When NbNi3 (space group R-3m) is calculated with r²SCAN, the volume is 12.1 Å³/atom. In experiments on NbNi3 (Pmmn), the volume is 12.44 Å³/atom (diffraction).